Computed values

Tl-2212 (Tl-2212) / r2SCAN / mean atomic volume: 15.3 Å³/atom; vs expt.: volume 14.52 Å³/atom (diffraction)
K2GeTeS2 (space group C2/m) / r²SCAN+rVV10 / mean atomic volume: 30.6 Å³/atom
La2Ru2GeSi (space group #99) / r2SCAN / mean atomic volume: 21.9 Å³/atom
Hf2WS5Te (space group P3m1) / vdW-DF3-opt1 / mean atomic volume: 21.3 Å³/atom
SrCuAlSe3 (strontium copper aluminum selenide) (space group #11) / r2SCAN / mean atomic volume: 22.3 Å³/atom
hcp Gd (space group P63/mmc) / MACE-MPA-0 (machine-learned potential) / mean atomic volume: 33.0 Å³/atom; vs expt.: volume 33.05 Å³/atom (106 K, diffraction)
Ir5Si3 (iridium silicide) (space group #166) / MS2 / mean atomic volume: 14.2 Å³/atom
Y8Ge3Se4S (space group #166) / r2SCAN / mean atomic volume: 24.4 Å³/atom
Xe (xenon) (space group #225) / PET-OMat-S+D3(BJ) (machine-learned potential) / mean atomic volume: 62.8 Å³/atom
perovskite KNiF3 (space group Pm-3m) / r²SCAN+U / mean atomic volume: 12.9 Å³/atom
Ag2CuSbSe4 (space group #121) / r²SCAN+rVV10 / mean atomic volume: 25.3 Å³/atom
CaIrPN (space group #129) / r2SCAN / mean atomic volume: 15.1 Å³/atom
Na2Pd3O4 (sodium palladium oxide) (space group #71) / HSE06 / mean atomic volume: 12.2 Å³/atom
Ba2Y2LiAg3 intermetallic (space group #107), -0.5% [001] uniaxial strain / PBEsol / mean atomic volume: 27.5 Å³/atom
Na4C4P3N (space group #25) / PBEsol / mean atomic volume: 19.3 Å³/atom
Fe3CoNi2Ge3 (space group Amm2) / r²SCAN+rVV10 / mean atomic volume: 12.3 Å³/atom